{"formula": "Sr₃Ga₃SbSi₂O₁₄", "sg": "P321", "xc": "PBEsol ΔSCF, scaled to measurement", "estimated lowest 4f→5d absorption energy of Ce³⁺ [eV]": 3.63}
{"formula": "Sr2YGa2S6F", "sg": "P-421m", "xc": "r²SCAN+U ΔSCF, scaled to measurement", "remark": "in a strongly distorted host", "estimated lowest 4f→5d absorption energy of Ce³⁺ [eV]": 2.84}
{"formula": "Rb₃Sr₂NbO₆", "sg": "C2/m", "xc": "r²SCAN+U ΔSCF, scaled to measurement", "estimated lowest 4f→5d absorption energy of Ce³⁺ [eV]": 2.23}